1. Hf5Mn4Ga (P4/mmm): DFT-r2SCAN energy above hull 133 meV/atom, cohesive energy 4.88 eV/atom, states at Fermi level 0.68 per eV per atom, unenhanced Sommerfeld coefficient 16.0 mJ/(mol K²), density 11.68 g/cm³, formation energy with spin-orbit coupling -0.132 eV/atom
2. orthorhombic Sr₂Cu₂Zn (Immm, no. 71): DFT-r2SCAN energy above hull 40 meV/atom, cohesive energy 2.67 eV/atom, states at Fermi level 0.48 per eV per atom, unenhanced Sommerfeld coefficient 5.65 mJ/(mol K²), density 4.94 g/cm³
3. monoclinic InSn₄Bi (C2/m, no. 12): DFT-r2SCAN energy above hull 219 meV/atom, cohesive energy 2.76 eV/atom, states at Fermi level 0.48 per eV per atom, unenhanced Sommerfeld coefficient 6.84 mJ/(mol K²), density 7.79 g/cm³, formation energy with spin-orbit coupling 0.194 eV/atom
4. Ba2Sr2Ca15 (R-3m): DFT-r2SCAN energy above hull 75 meV/atom, cohesive energy 1.98 eV/atom, states at Fermi level 1.06 per eV per atom, unenhanced Sommerfeld coefficient 47.5 mJ/(mol K²), density 1.84 g/cm³
5. CrB-type HfAl: DFT-r2SCAN energy above hull 20 meV/atom, cohesive energy 5.43 eV/atom, states at Fermi level 0.51 per eV per atom, unenhanced Sommerfeld coefficient 2.42 mJ/(mol K²), density 9.09 g/cm³, formation energy with spin-orbit coupling -0.456 eV/atom [expt.: density = 9.07 g/cm³ (Bf type, powder, X-ray density from cell), formation enthalpy = -79.79 kJ/mol (direct synthesis calorimetry)]
6. Y8MgAg2 (C2/m): DFT-r2SCAN energy above hull 35 meV/atom, cohesive energy 3.78 eV/atom, states at Fermi level 0.70 per eV per atom, unenhanced Sommerfeld coefficient 18.1 mJ/(mol K²), density 4.95 g/cm³
7. CuSnBi (F-43m): DFT-r2SCAN energy above hull 162 meV/atom, cohesive energy 2.98 eV/atom, states at Fermi level 0.35 per eV per atom, unenhanced Sommerfeld coefficient 2.46 mJ/(mol K²), density 8.91 g/cm³, formation energy with spin-orbit coupling 0.190 eV/atom
8. orthorhombic Sr₃Au₆Sn₅ (Pmmn, no. 59): DFT-r2SCAN energy above hull 22 meV/atom, cohesive energy 3.60 eV/atom, states at Fermi level 0.36 per eV per atom, unenhanced Sommerfeld coefficient 11.9 mJ/(mol K²), density 9.95 g/cm³, formation energy with spin-orbit coupling -0.590 eV/atom
9. tetragonal La₂Ni₃RhGa₄ (P4̄m2, no. 115): DFT-r2SCAN energy above hull 13 meV/atom, cohesive energy 4.51 eV/atom, states at Fermi level 0.62 per eV per atom, unenhanced Sommerfeld coefficient 14.7 mJ/(mol K²), density 7.88 g/cm³
10. monoclinic Ag₃Ni₂PtO₆ (C2/m, no. 12): r2SCAN+U energy above hull 0.0 meV/atom, states at Fermi level 0.44 per eV per atom, unenhanced Sommerfeld coefficient 12.4 mJ/(mol K²), density 8.23 g/cm³, formation energy with spin-orbit coupling -0.777 eV/atom
11. hexagonal Y₃ZrBi₅ (P6₃/mcm, no. 193): r2SCAN+rVV10 energy above hull 70 meV/atom, cohesive energy 4.35 eV/atom, states at Fermi level 0.38 per eV per atom, unenhanced Sommerfeld coefficient 8.10 mJ/(mol K²), density 9.32 g/cm³, formation energy with spin-orbit coupling -0.811 eV/atom
12. triclinic NaNp₂F₈ (P1̄, no. 2): DFT-r2SCAN energy above hull 23 meV/atom, cohesive energy 5.43 eV/atom, states at Fermi level 0.73 per eV per atom, unenhanced Sommerfeld coefficient 19.0 mJ/(mol K²), density 6.95 g/cm³, formation energy with spin-orbit coupling -3.878 eV/atom
13. tetragonal Sc₂Mg₂Ir₄B (I4/mmm, no. 139): DFT-r2SCAN energy above hull 76 meV/atom, cohesive energy 5.87 eV/atom, states at Fermi level 0.24 per eV per atom, unenhanced Sommerfeld coefficient 4.95 mJ/(mol K²), density 11.17 g/cm³, formation energy with spin-orbit coupling -0.721 eV/atom
14. tetragonal CaMg₁₄Hf (P4/mmm, no. 123): DFT-r2SCAN energy above hull 72 meV/atom, cohesive energy 1.98 eV/atom, states at Fermi level 0.48 per eV per atom, unenhanced Sommerfeld coefficient 18.1 mJ/(mol K²), density 2.50 g/cm³, formation energy with spin-orbit coupling 0.046 eV/atom
15. Y2Pt3AuGa4 (P-4m2): DFT-r2SCAN energy above hull 26 meV/atom, cohesive energy 4.95 eV/atom, states at Fermi level 0.48 per eV per atom, unenhanced Sommerfeld coefficient 11.2 mJ/(mol K²), density 11.01 g/cm³, formation energy with spin-orbit coupling -0.938 eV/atom
16. TaNb4Ir5 (P4/mmm): DFT-r2SCAN energy above hull 13 meV/atom, cohesive energy 7.53 eV/atom, states at Fermi level 0.75 per eV per atom, unenhanced Sommerfeld coefficient 17.6 mJ/(mol K²), density 15.86 g/cm³, formation energy with spin-orbit coupling -0.599 eV/atom
17. cubic Ba₆Bi₂ON (Fm3̄m, no. 225): r2SCAN+rVV10 energy above hull 18 meV/atom, cohesive energy 4.02 eV/atom, states at Fermi level 0.34 per eV per atom, unenhanced Sommerfeld coefficient 8.1 mJ/(mol K²), density 6.49 g/cm³, formation energy with spin-orbit coupling -1.401 eV/atom
18. Mg2MnIn3S8 (C2/m): DFT-r2SCAN energy above hull 32 meV/atom, cohesive energy 3.71 eV/atom, states at Fermi level 0.03 per eV per atom, unenhanced Sommerfeld coefficient 0.8 mJ/(mol K²), density 3.83 g/cm³
19. rhombohedral Sc₄CoPd₂Zn (R3̄m, no. 166): DFT-r2SCAN energy above hull 38 meV/atom, cohesive energy 4.42 eV/atom, states at Fermi level 0.59 per eV per atom, unenhanced Sommerfeld coefficient 11.04 mJ/(mol K²), density 6.12 g/cm³
20. monoclinic Ca₃Ga₂Bi₄ (C2/c, no. 15): r2SCAN+rVV10 energy above hull 68 meV/atom, cohesive energy 3.13 eV/atom, states at Fermi level 0.03 per eV per atom, unenhanced Sommerfeld coefficient 0.63 mJ/(mol K²), density 6.50 g/cm³, formation energy with spin-orbit coupling -0.568 eV/atom
21. hexagonal Sc₄InC₂Bi (P6̄m2, no. 187): DFT-r2SCAN energy above hull 1 meV/atom, cohesive energy 5.23 eV/atom, states at Fermi level 0.38 per eV per atom, unenhanced Sommerfeld coefficient 7.12 mJ/(mol K²), density 5.86 g/cm³, formation energy with spin-orbit coupling -0.723 eV/atom
22. rhombohedral Ti₂Zn₁₇ (R3̄m, no. 166): DFT-r2SCAN energy above hull 38 meV/atom, cohesive energy 1.88 eV/atom, states at Fermi level 0.32 per eV per atom, unenhanced Sommerfeld coefficient 14.4 mJ/(mol K²), density 7.33 g/cm³
23. rhombohedral Cu₃Mn₃Se₈ (R3̄m, no. 166): DFT-r2SCAN energy above hull 27 meV/atom, cohesive energy 3.48 eV/atom, states at Fermi level 0.58 per eV per atom, unenhanced Sommerfeld coefficient 19.2 mJ/(mol K²), density 5.86 g/cm³
24. LaAu2Al (R-3m): DFT-r2SCAN energy above hull 78 meV/atom, cohesive energy 4.36 eV/atom, states at Fermi level 0.70 per eV per atom, unenhanced Sommerfeld coefficient 6.64 mJ/(mol K²), density 10.23 g/cm³, formation energy with spin-orbit coupling -0.805 eV/atom